{"compound": "WCoRuIr", "space_group": "Pmmm", "method": "DFT-r2SCAN", "relative change in magnetic moment per unit volumetric strain, (dM/M)/(dV/V)": 7.11, "bulk modulus (K) [GPa]": 302}
{"compound": "C15 Ni2Ca", "space_group": "Fd-3m", "method": "DFT-r2SCAN", "relative change in magnetic moment per unit volumetric strain, (dM/M)/(dV/V)": 4.30, "bulk modulus (K) [GPa]": 99.9}
{"compound": "Co5FeSc2B2", "space_group": "P4/mbm", "method": "DFT-r2SCAN", "relative change in magnetic moment per unit volumetric strain, (dM/M)/(dV/V)": 1.19, "bulk modulus (K) [GPa]": 190}
{"compound": "FeZn3O4", "space_group": "Amm2", "method": "r²SCAN+U", "relative change in magnetic moment per unit volumetric strain, (dM/M)/(dV/V)": 0.09, "bulk modulus (K) [GPa]": 144}
{"compound": "Fe5Si3", "space_group": "I4/mcm", "method": "DFT-r2SCAN", "relative change in magnetic moment per unit volumetric strain, (dM/M)/(dV/V)": 1.02, "bulk modulus (K) [GPa]": 186, "observed": "Fe5Si3 (P63/mcm): bulk modulus 172 GPa (Synchrotron XRD to 96 GPa)"}
{"compound": "GaFe5Ge2", "space_group": "I4/mmm", "method": "DFT-r2SCAN", "relative change in magnetic moment per unit volumetric strain, (dM/M)/(dV/V)": 0.71, "bulk modulus (K) [GPa]": 135}
{"compound": "Fe8Nb3Sc", "space_group": "R3m", "method": "DFT-r2SCAN", "relative change in magnetic moment per unit volumetric strain, (dM/M)/(dV/V)": 1.23, "bulk modulus (K) [GPa]": 157}
{"compound": "Sc10Ge3Te3", "space_group": "P-62m", "method": "DFT-r2SCAN", "relative change in magnetic moment per unit volumetric strain, (dM/M)/(dV/V)": 2.17, "bulk modulus (K) [GPa]": 81.2}